Laboratory data

compound, source, volume of the conventional unit cell [Å³]
"C (Fd-3m, 8 atoms per cell, 293 K, diffraction)", measured, 45.37